CuBSSe (space group I-42d, #122), random mixed crystal by HSE06 => calculated band gap with spin-orbit coupling 2.42 eV, calculated gap bowing 0.59 eV
GeSe (space group R3m), temperature: 300, grain: 20 by Boltzmann equation in PET-MAD, on a structure that the potential relaxed and DFT didn't => mean lattice thermal conductivity at 300 K by the Boltzmann equation in a learned potential 3.80 W/(m K), lattice thermal conductivity in its best direction at 300 K by the Boltzmann equation in a learned potential 4.59 W/(m K), lattice thermal conductivity in its worst direction at 300 K by the Boltzmann equation in a learned potential 2.21 W/(m K), ratio of the best direction's lattice thermal conductivity to the worst's at 300 K by the Boltzmann equation in a learned potential 2.07, mean lattice thermal conductivity with one isotope of each element at 300 K by the Boltzmann equation in a learned potential 3.89 W/(m K), mean width of the phonons, as a share of their frequency, at 300 K by the Boltzmann equation in a learned potential 2.40 %; vs experiment: GeSe (Pnma): thermal conductivity = 1.8 W/(m K) (polycrystal, 300 K)
Ba4AgAu2Bi (space group R3m, #160), 50% unlike-species pairs, R3m ordering by GAM (remark: doubtful: it includes the strain energy of another functional's geometry) => energy relative to the R-3m order -6.486 meV/atom
UNiSb2 (space group P4/nmm, #129) by MACE-MPA-0 (machine-learned potential) => volume 21.6 Å³/atom
Ca2CuGe (space group P21/m) by r2SCAN => plasma frequency 2.44 eV, rms Fermi velocity 3.40 ×10⁵ m/s, resistivity times mean free path 30.9 ×10⁻¹⁶ Ω m², lowest plasma frequency 1.55 eV, highest plasma frequency 3.22 eV, resistivity times mean free path along best axis 19.2 ×10⁻¹⁶ Ω m²
Ba2Ti2Te5 (space group P2/c, #13) by r2SCAN => volume 34.8 Å³/atom
InS (space group P-6m2) by r²SCAN+rVV10 => electrons per atom (filled shells, In 5s) 1.1, band centre from the valence band top (filled shells, In 5s) -5.70 eV, electrons per atom (filled shells, In 5p) 1.6, electrons per atom (filled shells, S 3p) 4.6, band centre from the valence band top (filled shells, S 3p) -2.94 eV
orthorhombic TbMnO3 by r²SCAN+U => mean spins with what they induce (Mn) 4 μB
C11b Ti2Pd by PET-OMAD-S (machine-learned potential) (remark: without LO-TO splitting) => highest zone-center phonon frequency 310 cm-1
CaScZrIr2 (space group I-4m2, #119) by r2SCAN => field gradient Vzz (Ca) 1.11 ×10²¹ V/m², field gradient's asymmetry (Ca) 0.00, quadrupole coupling size (Ca) 1.09 MHz, highest NQR line (Ca) 0.235 MHz, field gradient Vzz (Sc) 2.23 ×10²¹ V/m², field gradient's asymmetry (Sc) 0.00
LiCaCu2Cl6 (space group P-1, #2) by r²SCAN+U => volume 22.8 Å³/atom
YLaInSn (space group F-43m, #216), lattice parameters set to CaLaInSn values by r2SCAN => lowest optical phonon at the zone centre (negative if imaginary) 99.28 cm⁻¹
Ce2PdS4 (space group Fdd2, #43) by r²SCAN shifted to the HSE06 gap => calculated onset above band gap 0.09 eV, onset of direct absorption at 10 per μm 0.53 eV, direct absorption at 589 nm 35 per μm, efficiency of an ideal solar cell 0.5 μm thick by direct absorption 5.6 %
Mo5Si3/Si(111) Schottky junction, with segregated P by r²SCAN with HSE06 band edges (remark: this method failed its lab check) => electron barrier 0.56 eV, hole barrier 0.56 eV
Ca3Mg4Sc (space group P4/mmm, #123) by r²SCAN+D3(BJ) => volume 28.4 Å³/atom
Na2Ti3Cl8 (space group C2/m) by r²SCAN+U shifted to the HSE06 gap => onset of direct absorption at 1 per μm 2.90 eV, calculated onset above band gap 0.30 eV, onset of direct absorption at 10 per μm 6.11 eV, direct absorption at 589 nm 0.00 per μm, efficiency of an ideal solar cell 0.5 μm thick by direct absorption 3.8 %
Zr3WSi2 (space group Fmm2, #42) by r²SCAN+SOC => formation energy -0.62 eV/atom
BiCuSn3Se5 (space group P3m1, #156) by r2SCAN => volume 26.2 Å³/atom
Ta3NiC (space group Cmcm, #63) by r2SCAN => colour CIELAB (L*) 78, colour CIELAB (a*) 2, colour CIELAB (b*) 8, colour CIELAB (C*) 8
Ba2GeAs2 (space group P21/c, #14), Ge vacancy by r²SCAN+rVV10 with HSE06 band edges => transition level above valence band (0/-2) 0.67 eV, transition level below conduction band (0/-2) 0.24 eV
Ca2Ge(011) [Pnma] on a TiO2(101) [I41/amd] substrate by r²SCAN+rVV10 with HSE06 band edges => valence offset (film less substrate) 2.95 eV, conduction offset (film less substrate) 0.05 eV
MnRu5 (space group P-62m, #189) by r2SCAN => resistivity times mean free path along worst axis 14.9 ×10⁻¹⁶ Ω m²
Tb0.6Si0.4O1.7/GaN stack by r2SCAN (remark: a learned potential made the glass) => insulator density 5.755 g/cm³, insulator's optical permittivity 3.105
BaFeSO6 (space group P312, #149) by r2SCAN => calculated band gap 0.95 eV
LiPd2Sn (space group Fm-3m) by r2SCAN => shear modulus 27.3 GPa, Young's modulus 76.2 GPa, Poisson ratio 0.39, density 9.02 g/cm³, hydrostatic bulk modulus 120 GPa, universal anisotropy index 6.6
Tl2HgSiTe4 (space group I-42m, #121) by HSE06 => calculated least direct gap 1.03 eV
Mn2MoN3 (space group Cm) by r2SCAN => shear modulus 45 GPa, Young's modulus 121 GPa
CaVO3 (space group P-1) by HSE06 => calculated band gap 1.60 eV
BiI3(0001) [R-3] on a Ca2AsI(0001) [R-3m] substrate by r²SCAN+rVV10 with HSE06 band edges => valence offset (film less substrate) -1.58 eV, conduction offset (film less substrate) -1.68 eV
InGaAlBP4 (space group I-4, #82) by r²SCAN+D3(BJ) => mean electronic relative permittivity 9.469, long-wavelength refractive index (mean over directions) 3.077
NZP-type RbZr2(PO4)3, substitutional Sc on the Zr site by r²SCAN with HSE06 band edges (remark: further charges may be stable) => zero phonon line (electron capture at charge 0) 4.79 eV, relaxation energy (electron capture at charge 0) 1.51 eV, mean phonon energy (electron capture at charge 0) 83 meV, lower bound on the Huang Rhys factor (electron capture at charge 0) 18.2, classical barrier to nonradiative capture (electron capture at charge 0) 1.78 eV, emission peak if radiative (electron capture at charge 0) 3.28 eV
Ba2SrWO6(0 0 1) (space group I4/m, #87), outermost layer SrWO4, subsurface O, from the bulk band edges by r2SCAN => surface electron affinity 2.12 eV